Sn₂ZnNiPt₂La₃(010) surface (space group Amm2), thickness t = 19.4 Å | DFT-PBEsol | calculated VBM–CBM gap: 0.00 eV
Mg2HgO3 (space group Cmcm) | hybrid DFT (HSE06) | calculated VBM–CBM gap: 0.00 eV
Hg₃MgSeTe₃ (space group R3m) | HLE17 | calculated VBM–CBM gap: 0.21 eV
green phase CuYb₂BaO₅ | BLYP | calculated VBM–CBM gap: 0.00 eV
Ba5Se4Te (space group I4/m) | hybrid DFT (HSE06) | calculated VBM–CBM gap: 2.66 eV
α-N (space group Pa3̄), pressure: 1 GPa | r2SCAN+D3(BJ) | calculated VBM–CBM gap: 7.72 eV; vs lab value: N2 (Pa-3): optical gap = 8.5 eV (film, 6 K, VUV absorption)
ScSr₂SbO₆ (space group I4/m) | hybrid DFT (HSE06) | calculated VBM–CBM gap: 5.65 eV
AlZnNi₄ (space group C2/m) | DFT (r2SCAN) | calculated VBM–CBM gap: 0.00 eV